At the r2SCAN+rVV10 level, InBiSe3 (R3m) shows a G-modulus of 15 GPa and a modulus of elasticity in tension of 39 GPa.
According to r2SCAN+U, MoCaSbO6 (C2/c) has a G-modulus of 45.2 GPa, a modulus of elasticity in tension of 119 GPa, a Poisson ratio of 0.31, a density ρ of 4.90 g/cc, a bulk modulus −V(∂P/∂V) of 90.8 GPa and an AU of 1.2.
At the r2SCAN meta-GGA level, CdP2 (I4_122) shows a G-modulus of 28.5 GPa, a modulus of elasticity in tension of 72.5 GPa, a Poisson ratio of 0.27, a density ρ of 4.30 g/cc, a bulk modulus −V(∂P/∂V) of 51.8 GPa and an AU of 2.0. Experimentally, CdP2 (tetragonal) has a density of 4.19 g/cm³.
According to r2SCAN meta-GGA, YAuO3 (P21/m) has a G-modulus of 61.0 GPa, a modulus of elasticity in tension of 157 GPa, a Poisson ratio of 0.29, a density ρ of 8.66 g/cc, a bulk modulus −V(∂P/∂V) of 102 GPa and an AU of 2.4.
According to r2SCAN meta-GGA, InZnYCa (F-43m) has a G-modulus of 33.1 GPa, a modulus of elasticity in tension of 81.5 GPa, a Poisson ratio of 0.23, a density ρ of 5.04 g/cc, a bulk modulus −V(∂P/∂V) of 50.7 GPa and an AU of 0.61.
According to r2SCAN meta-GGA, La2YFeSn (P4/mmm) has a G-modulus of 37.3 GPa, a modulus of elasticity in tension of 91.8 GPa, a Poisson ratio of 0.23, a density ρ of 6.52 g/cc, a bulk modulus −V(∂P/∂V) of 57.1 GPa and an AU of 0.07.
According to r2SCAN meta-GGA, RuCaSi2 (P2_1/m) has a G-modulus of 58 GPa and a modulus of elasticity in tension of 148 GPa.
According to r2SCAN+U, Pd2Co2O7 (Fd-3m) has a G-modulus of 81.3 GPa, a modulus of elasticity in tension of 212 GPa, a Poisson ratio of 0.30, a density ρ of 6.60 g/cc, a bulk modulus −V(∂P/∂V) of 179 GPa and an AU of 0.35.
At the r2SCAN meta-GGA level, Mn2Fe3As4 (P42/m) shows a G-modulus of 45 GPa and a modulus of elasticity in tension of 110 GPa.
According to r2SCAN meta-GGA, Pt9Mn2Cr (P4/mmm) has a G-modulus of 91.6 GPa, a modulus of elasticity in tension of 243 GPa, a Poisson ratio of 0.33, a density ρ of 17.8 g/cc, a bulk modulus −V(∂P/∂V) of 232 GPa and an AU of 0.34.
At the r2SCAN meta-GGA level, Zn3CoZr4 (P4/mmm) shows a G-modulus of 50.5 GPa, a modulus of elasticity in tension of 133 GPa, a Poisson ratio of 0.31, a density ρ of 7.18 g/cc, a bulk modulus −V(∂P/∂V) of 118 GPa and an AU of 0.83.
At the r2SCAN meta-GGA level, Zn3TaHf4 (P4/mmm) shows a G-modulus of 44.4 GPa, a modulus of elasticity in tension of 120 GPa, a Poisson ratio of 0.35, a density ρ of 12.3 g/cc, a bulk modulus −V(∂P/∂V) of 129 GPa and an AU of 4.5.
At the r2SCAN+rVV10 level, CdAg2SiSeS3 (Pmn2_1) shows a G-modulus of 15 GPa and a modulus of elasticity in tension of 42 GPa.
According to r2SCAN meta-GGA, NaPbLaSn(P2S6)2 (P1) has a G-modulus of 15 GPa and a modulus of elasticity in tension of 38 GPa.
According to r2SCAN+U, WZnCa2O6 (P2_1/c) has a G-modulus of 67 GPa and a modulus of elasticity in tension of 177 GPa.
According to r2SCAN meta-GGA, Al4IrNiCo2 (R-3m) has a G-modulus of 111 GPa, a modulus of elasticity in tension of 276 GPa, a Poisson ratio of 0.25, a density ρ of 8.08 g/cc, a bulk modulus −V(∂P/∂V) of 183 GPa and an AU of 0.47.
According to r2SCAN+rVV10, PdSO3 (P2_1/m) has a G-modulus of 23.9 GPa, a modulus of elasticity in tension of 61.7 GPa, a Poisson ratio of 0.29, a density ρ of 4.44 g/cc, a bulk modulus −V(∂P/∂V) of 29.9 GPa and an AU of 19.
According to r2SCAN meta-GGA, PdNi2Sc (P4/mmm) has a G-modulus of 75.8 GPa, a modulus of elasticity in tension of 196 GPa, a Poisson ratio of 0.30, a density ρ of 8.24 g/cc, a bulk modulus −V(∂P/∂V) of 161 GPa and an AU of 0.42.
According to r2SCAN meta-GGA, AgPd3La2As4 (P-4m2) has a G-modulus of 32.9 GPa, a modulus of elasticity in tension of 89.5 GPa, a Poisson ratio of 0.36, a density ρ of 8.27 g/cc, a bulk modulus −V(∂P/∂V) of 107 GPa and an AU of 0.23.
According to r2SCAN meta-GGA, Ga3IrTi2 (P6_3/mmc) has a G-modulus of 90 GPa and a modulus of elasticity in tension of 227 GPa.
According to r2SCAN meta-GGA, Nb4C3N (P6_3/mmc) has a G-modulus of 191 GPa and a modulus of elasticity in tension of 476 GPa.
At the r2SCAN meta-GGA level, V3RhS6 (P-1) shows a G-modulus of 57.9 GPa, a modulus of elasticity in tension of 140 GPa, a Poisson ratio of 0.21, a density ρ of 4.45 g/cc, a bulk modulus −V(∂P/∂V) of 80.6 GPa and an AU of 0.23.
According to r2SCAN meta-GGA, V2Hf (I4_122) has a G-modulus of 34.9 GPa, a modulus of elasticity in tension of 95.3 GPa, a Poisson ratio of 0.36, a density ρ of 9.26 g/cc, a bulk modulus −V(∂P/∂V) of 115 GPa and an AU of 0.38. Experiment gives V2Hf (Fd-3m) a Poisson's ratio of 0.37 (300 K, ultrasonic) and a bulk modulus of 117 GPa (sound velocity). Experiment gives V2Hf (Laves C15, Fd-3m) a density of 9.3 g/cm³.
At the r2SCAN+rVV10 level, AlInS3 (Cmc2_1) shows a G-modulus of 19.0 GPa, a modulus of elasticity in tension of 49.1 GPa, a Poisson ratio of 0.29, a density ρ of 3.55 g/cc, a bulk modulus −V(∂P/∂V) of 33.1 GPa and an AU of 4.8.